Computed values

| Compound | Symmetry | System | lab value | Method | Remark | Result |
|---|---|---|---|---|---|---|
| double perovskite Ca₂ZnWO₆ | - | - | - | r2SCAN+rVV10 | - | net spin moment 0.00 μB per atom |
| Hg₃PoF₆ | R3̄ | - | - | the Bethe-Salpeter equation (on r2SCAN's bands) | - | BSE-calculated electron–hole binding energy of the lowest-lying spin-singlet exciton 0.545 eV; energy offset ΔE of the lowest optically bright exciton from the lowest singlet state 0.000 meV; total oscillator strength f_tot of the first bright exciton 7.91 per nm³; oscillator strength of the first bright exciton along its strongest polarization direction 23.7 per nm³; exciton singlet–triplet splitting 848.6 meV |
| SrLaRu4As4 | C2/m | - | - | GGA-PBEsol | - | ρ 8.33 g/cm3; DOS at the Fermi level 0.46 per eV per atom |
| rock-salt CsBr | Fm-3m | - | CsBr (Pm-3m): band gap 7.3 eV | HSE06 hybrid DFT | - | computed Eg 5.46 eV |
| NaLiBe₂F₆ | C2/c | - | - | r2SCAN+rVV10 | - | formation energy from the elements -3.40 eV per atom |
| BeCrCl4 | I4/mcm | - | - | r2SCAN+U+rVV10 | - | net spin moment 0.00 μB per atom |
| BaSrNF | R3m | - | - | r2SCAN meta-GGA | - | ion-clamped dielectric constant 4.67; frequency of the softest optical mode at the Brillouin-zone center 76 cm⁻¹; highest Γ-point phonon frequency including LO–TO splitting 466 cm⁻¹; mean polar phonon frequency 115 cm⁻¹ |
| Y₂PoS | R3̄m | - | - | GGA-PBEsol | - | ρ(300 K) 58.2 micro-ohm cm |
| ordered Ge₀.₅Si₀.₅C | R3m | (0001) biaxial strain, ε = +0.8% | - | GFN1-xTB (tight binding) | - | cell volume per atom 12.4 A^3/atom |
| Cs₂LiBiF₆ | Fm3̄m | NM calculation | - | r2SCAN+rVV10 | - | ρ 5.77 g/cm3; atomisation energy per atom 4.01 eV per atom |
| aluminium niobate (AlNbO₄) | Pnc2 | (010) surface, 11.5 Å slab | - | r2SCAN meta-GGA | - | surface electron affinity χ 4.16 eV |
| wurtz-stannite Ag₂CdGeS₄ | - | - | - | r2SCAN+rVV10 | without LO-TO splitting | highest Γ-point phonon frequency 391 cm⁻¹ |
| Zr₂N₂ICl | R3̄m | - | - | HSE06 with spin-orbit coupling | - | minimum direct gap minus fundamental gap from HSE06 with spin-orbit coupling 1.19 eV; spin–orbit lowering of the HSE06 gap Eg 0.41 eV |
| ZnO | F-43m | at 8 GPa | ZnO (zinc blende, F-43m) at ambient pressure: band gap 3.27 eV | GW (G0W0 from LDA) | - | computed Eg 2.31 eV |
| double perovskite LiLa₂SbO₆ | - | - | - | GGA-PBE | - | ρ 6.27 g/cm3; signed distance to the hull of all other phases (positive above) 4 meV per atom; atomisation energy per atom 5.75 eV per atom |
| KCaInAs₂ | I4̄m2 | - | - | HSEsol | - | cell volume per atom 29.6 A^3/atom |
| InAlTe3 | Cm | - | - | r2SCAN meta-GGA | - | signed distance to the hull of all other phases (positive above) 19 meV per atom |
| PbGeCSi | R3m | (112̄0) surface, 7.6 Å slab | - | DFT-LDA | - | electron work function 4.41 eV |
| Zn₄O(BO₃)₂ | P1 | - | - | r2SCAN meta-GGA | - | ρ 4.42 g/cm3; atomisation energy per atom 4.90 eV per atom |
| w-aluminum nitride | - | (101̄0) biaxial strain, ε = +1% | - | PBE+D4 | - | effective mass of electrons 0.30 mₑ |
| Bi2NiO2F4 | I4/mmm | - | - | r2SCAN meta-GGA | - | cell volume per atom 12.9 A^3/atom |
| LiO₃Br | R3m | - | - | MACE-MPA-0+D3(BJ) (machine-learned potential) | - | cell volume per atom 16.6 A^3/atom |
| cesium chloride (CsCl) | R3̄m | - | CsCl (Pm-3m): volume 34.84 Å³/atom (diffraction) | GGA-PBE | - | cell volume per atom 37.4 A^3/atom |
| HfTaNb₂C₄ | P4/mmm | - | - | GGA-PBEsol | - | wavenumber of the lowest-lying optical phonon at the Brillouin zone centre (negative if imaginary) 151.4 cm⁻¹; phonon-limited basal-plane resistivity at 300 K 18.82 micro-ohm cm; phonon-induced electrical resistivity in the c direction at 300 K 17.55 micro-ohm cm; EPC constant λ 0.692; electron mean free path λ (300 K) 4.963 nm |